First-principles data

According to DFT (LDA), PbMgSe2 (Pmmn) (+3% shear strain between [010] and [100]) has a computed smallest direct gap of 1.218 eV. At the r2SCAN+D3(BJ) level, triclinic C22H4F8O2 (P-1, #2) shows a computed smallest direct gap of 2.147 eV. According to HISS, a hexagonal Na3Ba3PBi2(10-10) slab (P-62m, #189) (21.7 Å thin film) has a computed smallest direct gap of 0.900 eV. According to DD-PBE0, orthorhombic K3H2F (Immm, #71) (external pressure of 3 GPa) has a computed smallest direct gap of 7.299 eV. At the hybrid DFT (HSE06) level, wurtzite aluminum nitride (-2.4% (10-10) biaxial strain) shows a computed smallest direct gap of 5.812 eV. Measurements on unstrained AlN (2H, P63mc) find a band gap of 6.2 eV (direct). At the hybrid DFT (HSE06) level, double perovskite strontium aluminum tantalate (+1.5% (110) biaxial strain) shows a computed smallest direct gap of 4.649 eV and a median energy of the optical transitions of 10.46 eV. At the mBJ level, In2SnS (I-42d) shows a computed smallest direct gap of 0.208 eV. At the HSE06+D3(BJ) level, triclinic C8H6BrN3O2 (P-1, #2) shows a computed smallest direct gap of 4.009 eV. According to DFT (r2SCAN), Cs2MoO2S2 (C2/c) (-1.2% biaxial strain in the (001) plane) has a computed smallest direct gap of 2.696 eV. According to hybrid DFT (HSE06), rhombohedral Mg3Cd2S2Te3 (R3m, #160) (+2% (0001) biaxial strain) has a computed smallest direct gap of 1.563 eV, an energy relative to the unstrained cell of 5.638 meV/atom and a mean in-plane stress, positive in tension of 1.475 GPa. At the hybrid DFT (HSE06) level, monoclinic silver carbonate shows a computed smallest direct gap of 2.801 eV. According to r2SCAN+rVV10, Na2GeSSe2 (Cmc21) has a computed smallest direct gap of 2.421 eV. At the LAK level, tetragonal B5N4P (I-4, #82) (+0.8% [001] uniaxial strain) shows a computed smallest direct gap of 4.475 eV. According to r2SCANh, triclinic C10H16N2O8Pd (P1, #1) (external pressure of 1 GPa) has a computed smallest direct gap of 3.843 eV. At the hybrid DFT (HSE06) level, Rb3As (Fm-3m) shows a computed smallest direct gap of 1.113 eV. According to DD-RSH-CAM, PbH3Cl (Cmc21) (at 1 GPa) has a computed smallest direct gap of 5.875 eV. According to hybrid DFT (HSE06), tetragonal Cu2ZnSnS4 (CZTS) (I-4, #82) (-4.5% uniaxial deformation along [001], cell otherwise fixed) has a computed smallest direct gap of 1.364 eV. According to HISS+SOC, rhombohedral SnLa2BaO6 (R3, #146) has a computed smallest direct gap of 5.867 eV. At the RS-DDH level, trigonal RhLiNa2H6 (P-3m1, #164) (-0.8% (0001) biaxial strain) shows a computed smallest direct gap of 5.643 eV. At the hybrid DFT (HSE06) level, beta-lutetium pyrosilicate (+1.5% (100) biaxial strain) shows a computed smallest direct gap of 6.500 eV. In experiments on unstrained Lu2Si2O7 (C2/m), the optical gap is 7.15 eV (10 K, exciton peak in synchrotron VUV luminescence excitation). According to DSH, tetragonal W2MgBaO8 (I-4m2, #119) has a computed smallest direct gap of 7.575 eV. At the DFT (r2SCAN) level, In2SnF6 (Fm-3m) shows a computed smallest direct gap of 3.510 eV. At the hybrid DFT (HSE06) level, trigonal YKSe2 (P-3m1, #164) shows a computed smallest direct gap of 3.505 eV. At the hybrid DFT (HSE06) level, rhombohedral Ga2Bi2SrO7 (R32, #155) (with the lattice vectors of SrBi2Al2O7) shows a computed smallest direct gap of 4.500 eV.